First-principles data

formula; space group; system; measured; theory; result
MgGeO₃ ilmenite; -; -; linear thermal expansion coefficient 7.77 10⁻⁶/K (333 K, X-ray powder diffraction), linear thermal expansion coefficient 6.84 10⁻⁶/K (in the basal plane, 315 K, X-ray powder diffraction); DFT (PBEsol); "frequency of the lowest Γ-point optical mode (negative values denote imaginary frequencies) 197.3 cm-1; average linear CTE at 300 K 7.490 ×10⁻⁶ K⁻¹; linear thermal expansion coefficient perpendicular to the c axis at 300 K 6.678 ×10⁻⁶ K⁻¹; linear thermal expansion coefficient parallel to the c axis at 300 K 9.114 ×10⁻⁶ K⁻¹; macroscopic Grüneisen parameter at 300 K 1.299; heat capacity at constant pressure (300 K) 90.30 J/(mol K)"
CoPt₃O₆; Cmmm, No. 65; element: Co; -; harmonic phonons (r2SCAN+U, with PBEsol+U's Born charges); "ratio of upper to lower edge of the lowest phonon band gap (r2SCAN+U, 1 if no gap) 1.08; zero-point energy (r2SCAN+U) 73.5 meV per atom; vibrational contribution to the entropy at T = 298 K from r2SCAN with a Hubbard U correction 180 J/(mol K); harmonic isochoric heat capacity at 298 K from r2SCAN with a Hubbard U correction 180 J/(mol K); centroid of the Co partial vibrational DOS (r2SCAN+U) 169 cm-1; Co mean force constant ⟨F⟩ from r2SCAN+U 113 N/m"
fluorite-type SrCl2; Fm-3m; at 1 GPa; "SrCl2 (CaF2 type, Fm-3m) at ambient pressure: standard entropy 27.45 cal/(mol K) (298 K); SrCl2 (Fm-3m) at ambient pressure: linear thermal expansion coefficient 29 10⁻⁶/K (approximate, from initial measurements), heat capacity 75.6 J/(mol K) (298.15 K, evaluated compilation)"; PET-OMAD-S (machine-learned potential); "frequency of the lowest Γ-point optical mode (negative values denote imaginary frequencies) 149.4 cm-1; average linear CTE at 300 K 21.80 ×10⁻⁶ K⁻¹; macroscopic Grüneisen parameter at 300 K 1.845; heat capacity at constant pressure (300 K) 74.46 J/(mol K); S_298.15 112.32 J/(mol K)"
WAl₅; P6₃22, No. 182; -; -; DFT (PBEsol); S_298.15 142.92 J/(mol K)
B2 CsBr; -; P = 4 GPa; "CsBr (CsCl structure, Pm-3m) at ambient pressure: Grüneisen parameter 2.031 (293 K); CsBr (Pm-3m) at ambient pressure: heat capacity 51.8 J/(mol K) (298 K), standard entropy 117 J/(mol K) (298 K); CsBr (cubic, Pm-3m) at ambient pressure: linear thermal expansion coefficient 47 10⁻⁶/K (273 K)"; DFT (PBEsol); "average linear CTE at 300 K 20.58 ×10⁻⁶ K⁻¹; macroscopic Grüneisen parameter at 300 K 1.726; heat capacity at constant pressure (300 K) 50.74 J/(mol K); S_298.15 98.58 J/(mol K)"
InScN2; P-4m2; -; -; DFT (PBEsol); "frequency of the lowest Γ-point optical mode (negative values denote imaginary frequencies) 160.3 cm-1; average electronic part of the relative permittivity 6.888; average linear CTE at 300 K 3.229 ×10⁻⁶ K⁻¹; macroscopic Grüneisen parameter at 300 K 0.635; heat capacity at constant pressure (300 K) 76.84 J/(mol K); S_298.15 80.56 J/(mol K)"
K₂TlCl₃; C2/m, No. 12; -; -; a learned potential, harmonic, on a structure that the potential relaxed and DFT didn't; "upper edge divided by lower edge of the lowest-frequency gap in the phonon spectrum computed with a machine-learning force field (1 without a gap) 1; MLIP zero-point energy E_ZPE 19.5 meV per atom; MLIP vibrational entropy S_vib at 298 K 271.2 J/(mol K)"
Al₃P₂Sb; P3m1, No. 156; -; -; PET-OMAD-S (machine-learned potential); S_298.15 155.64 J/(mol K)
ThCr2Si2-type LaCo2Si2; I4/mmm; -; -; PET-OMAD-S (machine-learned potential); "frequency of the lowest Γ-point optical mode (negative values denote imaginary frequencies) 146.2 cm-1; average linear CTE at 300 K 13.78 ×10⁻⁶ K⁻¹; macroscopic Grüneisen parameter at 300 K 2.148; heat capacity at constant pressure (300 K) 112.70 J/(mol K); S_298.15 128.50 J/(mol K)"
akimotoite (MgSiO3); R-3; -; "linear thermal expansion coefficient 8.13 10⁻⁶/K (298 to 876 K, X-ray cell volumes), linear thermal expansion coefficient 10 10⁻⁶/K (ilmenite, along c, 298 to 876 K), heat capacity 78 J/(mol K) (ilmenite, 300 K); MgSiO3 (Pbca): Grüneisen parameter 1.05 (single crystal, 295 K)"; PET-OMAD-S (machine-learned potential); "frequency of the lowest Γ-point optical mode (negative values denote imaginary frequencies) 278.1 cm-1; average linear CTE at 300 K 6.787 ×10⁻⁶ K⁻¹; linear thermal expansion coefficient perpendicular to the c axis at 300 K 6.201 ×10⁻⁶ K⁻¹; linear thermal expansion coefficient parallel to the c axis at 300 K 7.959 ×10⁻⁶ K⁻¹; macroscopic Grüneisen parameter at 300 K 1.311; heat capacity at constant pressure (300 K) 81.00 J/(mol K)"
Ta₃AsTe₃; P6₃/m, No. 176; element: Te; -; r2SCAN, harmonic; "upper bound over lower bound of the lowest forbidden phonon frequency range (DFT-r2SCAN, 1 if there is none) 1.06; E_ZPE (r2SCAN) 26.0 meV per atom; vibrational contribution to the entropy at 298 K using the r²SCAN functional 262.5 J/(mol K); average vibrational frequency of Te (r2SCAN) 133 cm-1; Te-sublattice mean force constant at the r2SCAN level 148 N/m; RMS displacement of Te along one axis at 0 K (r2SCAN) 0.0342 angstrom"
Li₂TiO₃; Imm2, No. 44; -; Li2TiO3 (C2/c): heat capacity 111.1 J/(mol K) (298.15 K, National Bureau of Standards selected value); r2SCAN, harmonic, at constant volume; isochoric heat capacity at 298 K from r2SCAN harmonic lattice dynamics 109.8 J/(mol K)
LaFePO; P4/nmm, No. 129; -; -; PBEsol, quasi-harmonic to first order, at constant pressure; isobaric heat capacity Cp at 300 K (PBEsol) 86.8 J/(mol K)
Li₂Ni₂TiO₅; C2, No. 5; -; -; harmonic phonons (r2SCAN+U, with PBEsol+U's Born charges); "vibrational contribution to the entropy at T = 298 K from r2SCAN with a Hubbard U correction 164 J/(mol K); r2SCAN+U frequency of the lowest cell-doubling zone-boundary phonon (imaginary modes listed as negative) 52 cm-1; ratio of upper to lower edge of the lowest phonon band gap (r2SCAN+U, 1 if no gap) 1; r2SCAN+U maximum zone-center phonon frequency without the nonanalytic correction 747 cm-1; largest imaginary phonon frequency (r2SCAN+U, reported as negative, 0 if none) 0 cm-1; lowest ω_opt(Γ) (r2SCAN+U, < 0 if imaginary) 102 cm-1"
CrB-type BaPb; -; -; -; DFT (PBEsol); "frequency of the lowest Γ-point optical mode (negative values denote imaginary frequencies) 40.78 cm-1; average linear CTE at 300 K 16.32 ×10⁻⁶ K⁻¹; macroscopic Grüneisen parameter at 300 K 1.327; heat capacity at constant pressure (300 K) 51.04 J/(mol K); S_298.15 110.68 J/(mol K)"
Zr₅NiBi₃; P6₃/mcm, No. 193; -; -; a learned potential, quasi-harmonic to first order, at constant pressure, on a structure that the potential relaxed and DFT didn't; molar heat capacity Cp at 300 K using a machine-learning force field 219.6 J/(mol K)
GdScIr₂H₄; Amm2, No. 38; element: H; -; a learned potential, harmonic, on a structure that the potential relaxed and DFT didn't; "upper edge divided by lower edge of the lowest-frequency gap in the phonon spectrum computed with a machine-learning force field (1 without a gap) 2.94; MLIP zero-point energy E_ZPE 126.6 meV per atom; MLIP vibrational entropy S_vib at 298 K 159.2 J/(mol K); H-projected average phonon frequency ⟨ω⟩ (ML potential) 1224 cm-1; rms displacement of H along one axis at 298 K from a machine-learned potential 0.139 angstrom"
NaTlO₂; R-3m, No. 166; -; -; DFT (PBEsol); S_298.15 106.68 J/(mol K)
LaSb₅O₁₂; R-3m, No. 166; -; -; PET-MAD corrected by r2SCAN, by thermodynamic integration; "ΔH_fus (DFT-corrected potential) 290 kJ/mol; ΔV/V on melting (DFT-corrected MLIP) 8.8 %; melting point 1583 K"
In₃GaSb₄; P-43m, No. 215; -; -; PET-OMAD-S (machine-learned potential); "average linear CTE at 300 K 6.459 ×10⁻⁶ K⁻¹; macroscopic Grüneisen parameter at 300 K 0.684; heat capacity at constant pressure (300 K) 193.60 J/(mol K); S_298.15 344.80 J/(mol K)"
defect chalcopyrite CdGa₂S₄; -; P = 1.5 GPa; CdGa2S4 (I-4) at ambient pressure: heat capacity 162 J/(mol K) (300 K), standard entropy 226.1 J/(mol K) (298 K, heat capacity integration); PET-OMAD-S (machine-learned potential); "frequency of the lowest Γ-point optical mode (negative values denote imaginary frequencies) 82.27 cm-1; average linear CTE at 300 K 7.693 ×10⁻⁶ K⁻¹; macroscopic Grüneisen parameter at 300 K 0.608; heat capacity at constant pressure (300 K) 157.36 J/(mol K); S_298.15 212.17 J/(mol K)"
SrIr₂Ge₂; I4/mmm, No. 139; element: Ge; -; PBEsol, harmonic; "PBEsol first phonon gap edge ratio (upper/lower, 1 if gapless) 1.49; PBEsol zero-point energy 29.3 meV per atom; vibrational entropy at 298 K (PBEsol) 175.0 J/(mol K); PBEsol harmonic phonon heat capacity CV at 298 K 118.0 J/(mol K); average Ge vibrational frequency (PBEsol) 205 cm-1; 1D u_rms (Ge, 298 K, PBEsol) 0.071 angstrom"
NaNbSe₂; P6₃/mmc, No. 194; -; -; PET-OMAD, quasi-harmonic to first order, at constant pressure (on a structure that the potential relaxed and DFT didn't); molar heat capacity Cp at 300 K using a machine-learning force field 94.8 J/(mol K)
CaCdC₂O₆; R-3, No. 148; -; -; PET-OMAD-S (machine-learned potential); "frequency of the lowest Γ-point optical mode (negative values denote imaginary frequencies) 99.04 cm-1; average linear CTE at 300 K 5.783 ×10⁻⁶ K⁻¹; macroscopic Grüneisen parameter at 300 K 0.637; heat capacity at constant pressure (300 K) 162.7 J/(mol K); S_298.15 189.6 J/(mol K)"